When NaNO2 (Imm2) is measured, a = 3.518, b = 5.382, c = 5.535 Å (120 K, on the paper's own axes). When unstrained NaNO2 (Imm2) is measured, the density is 2.168 g/cm³ (given as specific gravity). Within DFT (r2SCAN), ferroelectric NaNO2 (under biaxial strain of +1% in the (010) plane) is found to have a unit-cell parameter b of 5.358 Å, a c lattice constant of 5.552 Å, a crystallographic density Dx of 2.206 g/cc, a mean nearest-neighbor separation of 1.557 Å and an εzz (z normal to the (010) plane) of -0.488 %.